disodium ditungstate (Na2W2O7) (Cmc21) was studied in hybrid DFT (HSE06), where its calculated least direct gap equals 3.92 eV, its density equals 6.26 g/cm³ and its energy above competing phases equals 25 meV/atom. C9H16N2O6 (Cc) was studied in hybrid DFT (HSE06), where its calculated least direct gap equals 6.57 eV and its calculated band gap with spin-orbit coupling equals 6.54 eV. protonated trititanate (Ti3O5(OH)2) (C2/m) was studied in hybrid DFT (HSE06), where its calculated least direct gap equals 4.83 eV and its calculated band gap with spin-orbit coupling equals 4.78 eV. In experiments on Ti3O5(OH)2 (layered trititanate, C2/m), the band gap is 3.65 eV (nanostructure, UV-vis diffuse reflectance). Within hybrid DFT (HSE06), Na2MgP2O7 (R32) is found to have a calculated least direct gap of 6.18 eV and a calculated band gap with spin-orbit coupling of 6.17 eV. galena (lead monosulfide) (Fm-3m) was studied in hybrid DFT (HSE06), where its calculated least direct gap equals 0.80 eV, its calculated band gap with spin-orbit coupling equals 0.30 eV and its calculated least direct gap with spin-orbit coupling equals 0.30 eV. Experimentally, it has a smallest direct gap of 0.41 eV (rocksalt, 300 K, direct) and a band gap of 0.41 eV (cubic, 298 K). Within hybrid DFT (HSE06), dicopper sulfide (Cu2S) (Pnma) is found to have a calculated least direct gap of 1.64 eV and a calculated band gap with spin-orbit coupling of 0.84 eV. As measured, Cu2S (P21/c) has a band gap of 1.2 eV (p-type). As measured, Cu2S (monoclinic low chalcocite, P21/c) has a smallest direct gap of 1.28 eV (nanostructure, film, UV-visible reflectance). Within hybrid DFT (HSE06), CdK6Te4 (P63mc) is found to have a calculated least direct gap of 2.38 eV. In experiments on it, the band gap is 2.51 eV (powder, optical). Ba8AuP5 (I-4) was studied in hybrid DFT (HSE06), where its calculated least direct gap equals 1.57 eV, its calculated band gap with spin-orbit coupling equals 1.30 eV and its calculated least direct gap with spin-orbit coupling equals 1.41 eV.